Formula  Space group  Functional  Result  experiment
C3H6S4  P21/c  HSE06  computed smallest direct band-gap energy E_g,dir 3.94 eV; computed band gap including spin-orbit coupling 3.87 eV  -
Cs2Pb2O3  Pnna  HSE06  computed smallest direct band-gap energy E_g,dir 2.30 eV; computed band gap including spin-orbit coupling 1.83 eV; D_calc 6.24 g/cm3; formation energy with respect to competing phases -52 meV atom⁻¹  -
magnesium dititanate (MgTi2O5)  P2_1  HSE06  computed smallest direct band-gap energy E_g,dir 4.70 eV; computed band gap including spin-orbit coupling 4.63 eV  MgTi2O5 (alloy, Cmcm): band gap 3.4 eV
CrV(PO4)2  P1  HSE06  computed smallest direct band-gap energy E_g,dir 2.35 eV  -